gallium aluminum oxide Ga3AlO6 (P-1, triclinic); r2SCAN; calculated minimum direct band gap 3.53 eV [measured: Al0.5Ga1.5O3 (alloy, monoclinic beta, C2/m): band gap = 5.15 eV (film, XPS energy loss onset)]
laurionite (lead chloride hydroxide); HSE06; calculated minimum direct band gap 4.51 eV